{"compound": "SrIn2O4", "space_group": "Pnma", "system": "(001) surface, ending in O over O and Sr, from the bulk band edges", "method": "r2SCAN", "valence band maximum below the vacuum level [eV]": 6.0}
{"compound": "KCe2Cl4F3", "space_group": "Cmmm", "method": "r²SCAN+U", "magnetisation μ0M [T]": 0.089}
{"compound": "As2 O8 Tl1 U1", "space_group": "P-3m1", "method": "HSE06", "theoretical energy gap [eV]": 3.6}
{"compound": "CaPtAg", "space_group": "Cmcm", "method": "r2SCAN", "bulk resistivity times mean free path along the axis where the product is largest [×10⁻¹⁶ Ω m²]": 26.8}
{"compound": "Ba5 Co4 Mn1 O14", "space_group": "P2₁", "method": "r²SCAN+U", "hole eff. mass (b direction) [mₑ]": 6.0, "a-axis hole effective mass [mₑ]": 15}
{"compound": "Ca1 Se2", "space_group": "Pa-3", "method": "r²SCAN+rVV10", "pressure derivative of the band gap [meV/GPa]": 8.2, "theoretical V(dE_g/dV) [eV]": -0.36, "theoretical direct band gap deformation potential ∂Eg,dir/∂ln V [eV]": -0.38, "bulk modulus (K) [GPa]": 43.5}
{"compound": "rhombohedral CaC₆", "system": "hole carriers", "method": "r²SCAN + SOC", "remark": "The undoped crystal's own electrons and holes change the coefficient by 10 μV/K or more up to 10²¹ per cm³ at 300 K, up to 10²¹ at 600 K and up to 10²¹ at 900 K, and the second set's often at heavier doping and lower temperature too. Those values, of which some even have their sign reversed, hang on the overlap, and on giving electrons and holes the same relaxation time. r2SCAN can close a real gap. HSE06 gives these bands no gap", "thermopower S with 1e+18 carriers/cm³ at 300 K [uV/K]": -2, "thermopower S with 1e+19 carriers/cm³ at 300 K [uV/K]": -2, "thermopower S with 1e+20 carriers/cm³ at 300 K [uV/K]": -2, "thermopower S with 1e+21 carriers/cm³ at 300 K [uV/K]": -2}
{"compound": "Y3RhPd2Sn3", "space_group": "P-62m", "method": "r2SCAN", "minimum Rh–Sn interatomic distance [Å]": 2.75, "minimum Pd–Sn interatomic distance [Å]": 2.87, "minimum Y–Pd interatomic distance [Å]": 3.01}
{"compound": "Ge3 S1 Se2 Y6", "space_group": "C2/m", "method": "r2SCAN", "remark": "without LO-TO splitting", "top zone-centre optical mode [1/cm]": 221}
{"compound": "HP2-SiS₂", "system": "Cl atom occupying a S lattice site, site 4e at 0.41 0.14 0.58", "method": "r²SCAN with HSE06 band edges", "(0/+) CTL above the VBM [eV]": 2.51, "(0/+) CTL below the CBM [eV]": 1.35, "(-/0) CTL above the VBM [eV]": 2.94, "(-/0) CTL below the CBM [eV]": 0.92}
{"compound": "MgTe₂O₅(010)/InN(10-10)", "method": "r²SCAN+rVV10", "work of separation W_sep [J/m²]": 1.67, "shortest nearest-neighbour distance across the interface [Å]": 2.05, "interface dipole (ID) [eV]": 0.412}
{"compound": "Ca1 Ge2 Ni1 Pt1", "space_group": "I-4m2", "method": "r2SCAN", "ε″ (interband, 0.5 eV)": 63, "ε″ (interband, 0.75 eV)": 40, "ε″ (interband, 1 eV)": 22, "ε″ (interband, 1.25 eV)": 14, "ε″ (interband, 1.5 eV)": 10, "ε″ (interband, 2 eV)": 8.5}
{"compound": "VRuCo2", "space_group": "P4/mmm", "method": "SevenNet-l3i5 (machine-learned potential)", "V/N [A^3/atom]": 12}
{"compound": "Co3 Ni2 Pt1", "space_group": "I4₁/amd", "method": "EAM (force field)", "stiffness matrix element C44 [GPa]": 100.1, "Hill-averaged Poisson ratio": 0.350, "aggregate compressional wave velocity VP [km/s]": 4.801, "transverse elastic wave velocity in the polycrystal [km/s]": 2.303, "Debye temperature from elastic constants [K]": 342.3}
{"compound": "Ta1 Te6 V2", "space_group": "C2/m", "method": "r2SCAN", "remark": "With all its spins parallel, the crystal lies 4.1 meV per spin above this order in r2SCAN+rVV10, which is far less than in the model. So its spins don't follow the model, and none of these values can be relied on", "mean-field estimate of the ordering temperature [K]": 478, "width of the magnon spectrum [meV]": 198}
{"compound": "60.2Ga₂O₃·25In₂O₃·14.8ZnO glass", "method": "r²SCAN+rVV10", "remark": "a learned potential made the glass; this method failed its lab check; its conductivities tend to be low", "harmonic (Allen-Feldman) thermal conductivity at 600 K [W/(m·K)]": 0.950}
{"compound": "C3 Mg2", "space_group": "C2/m", "system": "+2.4% uniaxial strain along [001]", "method": "HSE06+BSE", "binding energy Eb of the lowest-energy direct exciton [eV]": 0.272, "lowest bright exciton energy [eV]": 2.500}
{"compound": "Ba1 Cu1 O6 Te2", "space_group": "C2/c", "method": "HSE06", "largest sphere-integrated Cu moment magnitude [μB]": 0.72}
{"compound": "Rh2B", "space_group": "Pnma", "method": "r2SCAN", "orbital-resolved DOS at EF for Rh 4d (eV⁻¹ per Rh atom)": 1.06, "orbital-resolved DOS at EF for B 2p (eV⁻¹ per B atom)": 0.096}
{"compound": "Ni1 O6 Sb2", "space_group": "P321", "system": "Mössbauer hyperfine parameters of 121Sb", "method": "r2SCAN", "site-averaged isomer shift δIS (rel. to InSb) [mm/s]": 8.01}
{"compound": "TaW7", "space_group": "Immm", "method": "PET-MAD-S 1.6 (machine-learned potential)", "frequency of the lowest Γ-point optical mode (negative values denote imaginary frequencies) [1/cm]": 91.44}
{"compound": "orthorhombic GeS", "space_group": "Pnma", "method": "PBEsol0", "theoretical smallest direct gap [eV]": 2.400, "measured": "smallest direct gap 1.7 eV (single crystal, 20 K, photoreflectance)"}
{"compound": "ilmenite-type ZnTiO₃", "method": "r2SCAN", "O rms vibrational amplitude per axis at 0 K [pm]": 5.4, "O rms vibrational amplitude per axis at 300 K [pm]": 7.5, "Ti rms vibrational amplitude per axis at 0 K [pm]": 3.9, "Ti rms vibrational amplitude per axis at 300 K [pm]": 6.6, "Zn rms vibrational amplitude per axis at 0 K [pm]": 4.2, "Zn rms vibrational amplitude per axis at 300 K [pm]": 7.9}
{"compound": "O3 Pd1 S1", "space_group": "P2₁/m", "method": "r²SCAN+rVV10", "remark": "without LO-TO splitting", "top zone-centre optical mode [1/cm]": 1098}